DFT results

C1 Nb1 Si1 W1 [P3m1] | PET-MAD-S 1.6 (machine-learned potential) | shear modulus (Hill average) 139.9 GPa | Young's modulus (Hill average) 351.8 GPa | elastic constant C11 375.4 GPa | elastic constant C12 143.9 GPa | elastic constant C13 174.1 GPa | elastic constant C33 449.2 GPa
C1 Ge1 Mo1 W1 [P3m1] | MACE-MPA-0 (machine-learned potential) | shear modulus (Hill average) 77.40 GPa | Young's modulus (Hill average) 207.6 GPa | elastic constant C11 319.2 GPa | elastic constant C12 150.3 GPa | elastic constant C13 165.5 GPa | elastic constant C33 362.3 GPa
rock-salt PbTe [Fm3̄m], external pressure of 3 GPa | DFT-LDA | shear modulus (Hill average) 33.45 GPa | Young's modulus (Hill average) 85.19 GPa | elastic constant C11 175.8 GPa | elastic constant C12 6.06 GPa | elastic constant C44 15.83 GPa; vs experiment: PbTe (Fm-3m) at ambient pressure: C11 107.95 GPa (single crystal, 303.2 K), C12 7.64 GPa (single crystal, 303.2 K), C44 13.43 GPa (single crystal, 303.2 K); PbTe (cubic, Fm-3m) at ambient pressure: shear modulus 22 GPa (polycrystal, 293 K, isotropic average from single-crystal data), Young's modulus 56 GPa (293 K, polycrystal average from single-crystal data)
Cd2 Mg1 Te3 [P3m1] | PET-OMAD-S (machine-learned potential) | shear modulus (Hill average) 11.83 GPa | Young's modulus (Hill average) 32.19 GPa | elastic constant C11 58.19 GPa | elastic constant C12 30.58 GPa | elastic constant C13 26.96 GPa | elastic constant C33 61.15 GPa
Cu1 In1 S2 [R3̄m] | PET-OMAD-S (machine-learned potential) | shear modulus (Hill average) 10.95 GPa | Young's modulus (Hill average) 31.04 GPa | elastic constant C11 73.76 GPa | elastic constant C12 35.06 GPa | elastic constant C13 49.43 GPa | elastic constant C33 217.9 GPa
InAl2As3 [P3m1] | PET-OMAD-S (machine-learned potential) | shear modulus (Hill average) 30.58 GPa | Young's modulus (Hill average) 78.79 GPa | elastic constant C11 108.5 GPa | elastic constant C12 41.94 GPa | elastic constant C13 34.06 GPa | elastic constant C33 121.4 GPa
In3AlAs4 [P-4m2] | GGA-PBEsol | shear modulus (Hill average) 28.62 GPa | Young's modulus (Hill average) 73.87 GPa | elastic constant C11 103.2 GPa | elastic constant C12 28.98 GPa | elastic constant C13 45.76 GPa | elastic constant C33 81.56 GPa
Al2 Cu1 Rh1 [Fm3̄m] | PET-OMAD-S (machine-learned potential) | shear modulus (Hill average) 45.38 GPa | Young's modulus (Hill average) 124.1 GPa | elastic constant C11 173.2 GPa | elastic constant C12 147.3 GPa | elastic constant C44 97.68 GPa | Poisson's ratio (Hill average) 0.367
cubic Li₂S, shear strain of +1.5% between the [110] and [001] directions | GGA-PBEsol | shear modulus (Hill average) 33.61 GPa | Young's modulus (Hill average) 79.62 GPa | energy relative to the unstrained cell 0.362 meV/atom | shear stress 0.512 GPa | Poisson's ratio (Hill average) 0.185
Ag1 Bi1 O1 Te1 [P4/nmm] | SevenNet-l3i5 (machine-learned potential) | shear modulus (Hill average) 19.90 GPa | Young's modulus (Hill average) 54.34 GPa | elastic constant C11 106.6 GPa | elastic constant C12 60.07 GPa | elastic constant C13 49.23 GPa | elastic constant C33 83.86 GPa
Al1 B3 N4 [P4̄3m] | GGA-PBE | shear modulus (Hill average) 238.8 GPa | Young's modulus (Hill average) 568.2 GPa | highest zone-centre vibration of the computed cell 1011 cm⁻¹ | energy of mixing from BN and AlN in the F-43m structure 297.9 meV/atom | Poisson's ratio (Hill average) 0.190 | Vickers hardness (empirical estimate) 36.06 GPa
K1 S2 Ti1 [P3̄m1] | PET-MAD-S 1.6 (machine-learned potential) | shear modulus (Hill average) 36.81 GPa | Young's modulus (Hill average) 91.96 GPa | elastic constant C11 107.3 GPa | elastic constant C12 40.19 GPa | elastic constant C13 27.75 GPa | elastic constant C33 145.6 GPa
antifluorite Rb2Se [Fm-3m] | PET-OMAD-S (machine-learned potential) | shear modulus (Hill average) 4.79 GPa | Young's modulus (Hill average) 12.94 GPa | elastic constant C11 23.20 GPa | elastic constant C12 10.01 GPa | elastic constant C44 3.86 GPa | Poisson's ratio (Hill average) 0.350
Si, external pressure of 2 GPa | GGA-PBE | shear modulus (Hill average) 63.47 GPa | Young's modulus (Hill average) 156.4 GPa | elastic constant C11 161.8 GPa | elastic constant C12 65.26 GPa | elastic constant C44 76.23 GPa; vs experiment: Si (Fd-3m) at ambient pressure: shear modulus 63.7 GPa (300 K, sqrt(C44(C11-C12)/2) from single-crystal constants), Young's modulus 170 GPa (single crystal, LSI chip), C44 79.62 GPa (single crystal, 300 K); Si (diamond, Fd-3m) at ambient pressure: C11 166 GPa (ultrasonic wave propagation), C12 63.9 GPa (300 K)
Cd4 S3 Se1 [Cm] | GGA-PBEsol | shear modulus (Hill average) 16.44 GPa | Young's modulus (Hill average) 45.11 GPa | highest zone-centre vibration of the computed cell 288.4 cm⁻¹ | energy of mixing from CdSe and CdS in the P63mc structure 5.143 meV/atom | Poisson's ratio (Hill average) 0.372 | longitudinal speed of sound in a polycrystal 3.996 km/s
Ru, external pressure of 4.5 GPa | PET-OMAD-S (machine-learned potential) | shear modulus (Hill average) 200.9 GPa | Young's modulus (Hill average) 504.6 GPa | elastic constant C11 612.2 GPa | elastic constant C12 186.2 GPa | elastic constant C13 208.8 GPa | elastic constant C33 670.5 GPa; vs experiment: Ru (P63/mmc) at ambient pressure: shear modulus 175 GPa (298 K); Ru (hcp, P63/mmc) at ambient pressure: Young's modulus 414 GPa (293 K, static), C11 562.6 GPa (single crystal, 298 K), C12 187.8 GPa (single crystal, 298 K); Ru (hexagonal, P63/mmc) at ambient pressure: C13 167.4 GPa (single crystal, 293 K, ultrasonic), C33 624 GPa (single crystal, 298 K)